Calculated properties

Compound & Space group & System & Functional & Remark & Result & lab value \\
\hline
amorphous Co80B10Si10 & - & - & DFT-r2SCAN & a learned potential made the glass & mass per unit volume 8.156 g/cm^3; ⟨CN⟩ 12.28; mean bond length ⟨d⟩ 2.451 Å; E_form -0.010 eV/atom & - \\
hexagonal AlTi6SiC4 & P-6m2 & - & DFT-r2SCAN & - & heat of formation -0.95 eV/atom & - \\
tetragonal Pd2Co & I4/mmm & - & DFT-PBEsol & - & Drude plasma energy ħω_p in the majority-spin channel 5.1 eV; majority-spin DOS at EF 0.18 per eV per atom; EPC constant λ (majority spin) 0.10; majority-spin transport electron-phonon coupling constant 0.093; spin-resolved plasma frequency (minority channel) 4.1 eV; minority-spin electronic density of states N_↓(EF) 0.79 per eV per atom & - \\
orthorhombic MnNa5I8 & Cmmm & - & r2SCAN + spin-orbit coupling & - & Mn orbital moment for magnetization along the b axis 0.079 μB & - \\
barylite-1O (Be2BaSi2O7) & - & Va(Si) center & DFT-HSE06 & further charges may be stable & charge-state transition level (+2/0) referenced to the VBM 1.92 eV; charge-state transition level (+2/0) under the CBM 5.72 eV; charge-state transition level (0/-2) referenced to the VBM 3.18 eV; charge-state transition level (0/-2) under the CBM 4.46 eV; charge-state transition level (-2/-4) referenced to the VBM 4.26 eV; charge-state transition level (-2/-4) under the CBM 3.38 eV & - \\
Cs2CoSeSF & Cm & +2% uniaxial strain along [11-20] & r2SCAN+rVV10 & - & hole effective mass (harmonic mean over directions) 2.641 m₀; strain energy per atom 2.030 meV/atom; longitudinal stress in uniaxial tension (+) or compression (−) 1.409 GPa & - \\
monoclinic AsTeSe & C2/m & - & r2SCAN+rVV10 & - & me* 0.40 m₀ & - \\
cubic PbTi3 & Pm-3n & - & HSE03 & - & magnetic moment 0.92 μB/atom & - \\
Ti3Rh6Fe2Co & C2/m & - & PET-OMat-S (machine-learned potential) & - & heat of formation -0.49 eV/atom & - \\
monoclinic ordered In1.75Ga0.25O3 & C2/c & Cl(O) center, at (0.13, 0.37, 0.04), Wyckoff 8f, defect E_form minimized over allowed chemical potentials & r2SCAN with HSE06 band edges & further charges may be stable & formation energy at the VBM for charge state +1 -1.10 eV; formation energy at the VBM for charge state 0 1.54 eV & - \\
tetragonal AgPdV3 & I4mm & - & DFT-r2SCAN & - & log-log slope of magnetic moment versus volume 3.15; bulk modulus B 138 GPa & - \\
orthorhombic Ti4BaO9 & Pmmn & - & DFT-r2SCAN & - & explicit (electron-phonon) part of the temperature derivative of the energy gap at 300 K -0.61 meV/K; zero-point vibrational correction to the bandgap without lattice expansion -617 meV; electron-phonon renormalization of the band gap at 300 K (fixed lattice) -712 meV & - \\
hexagonal MoZrN2 & P-6 & - & PET-OMAD-S (machine-learned potential) & - & heat of formation -1.18 eV/atom & - \\
NaCdIn2(PO4)3 & C2/c & - & DFT-r2SCAN & - & volume per atom 12.8 Å^3/atom & volume 12.70 Å³/atom (diffraction) \\
trigonal ScAgTe2 & P-3m1 & - & r2SCAN+rVV10 shifted to the HSE06 gap & - & zero-frequency electronic refractive index 3.48; high-frequency dielectric constant ε∞ 12.1; refractive index at 589 nm 4.61; double refraction at long wavelengths 0.049; optical anisotropy Δn (589 nm) 1.206; direct absorption onset at α = 1 μm⁻¹ 1.67 eV & - \\
U2AmO6 & P2 & - & r2SCAN+U & - & magnitude of the Am spin magnetic moment with spin-orbit coupling 5.23 μB; net spin moment μS from a spin-orbit calculation 8.65 μB per formula unit & - \\